Calculated properties

formula & symmetry & method & G0W0/HSE06 lowest spin-allowed direct bandgap [eV] & CBM spin splitting ΔE_CBM (G₀W₀/HSE06) [eV] & QP energy gap Eg from HSE06-based G0W0 [eV] & valence band edge spin splitting (HSE06+G0W0) [eV] & measured \\
\hline
tetragonal iron chromium oxide FeCr₂O₄ & I4₁/amd & G0W0 from HSE06 & 3.15 & 0.05 & 3.09 & 1.92 & FeCr2O4 (Fddd): band gap 2.5 eV (single crystal, 10 K, optical conductivity onset from reflectivity) \\